composition & method & unit cell volume [Å³] \\
\hline
SrFe3P3O13 (P21/m, Z = 2, diffraction) & experiment & 487 \\
AlP3N3Cl9 (Pmn21, Z = 4, 100 K, diffraction) & experiment & 1510 \\
CdSnAs2 (chalcopyrite, I-42d, Z = 4) & experiment & 441 \\
CuCoO2 (R-3m, hexagonal axes, 12 atoms per cell, powder) & experiment & 119 \\
SnSc3B (antiperovskite, Pm-3m, 5 atoms per cell) & experiment & 96 \\
ErMo2Al4 (YbMo2Al4 type, I4/mmm, Z = 2) & experiment & 240 \\
K2PtCl6 (K2PtCl6 type, Fm-3m, 36 atoms per cell) & experiment & 930 \\
Mg2Sn (cubic, Fm-3m, 12 atoms per cell, powder, mechanically alloyed) & experiment & 309 \\
Zr (β, bcc, Im-3m, 2 atoms per cell, phase stable above 867 C) & experiment & 47 \\
USb (Fm-3m, Z = 4) & experiment & 239 \\
MgHfF6 (Fm-3m, Z = 4, single crystal, 301 K, single-crystal X-ray diffraction) & experiment & 496 \\
LuOs2 (C14, P63/mmc, Z = 4) & experiment & 207 \\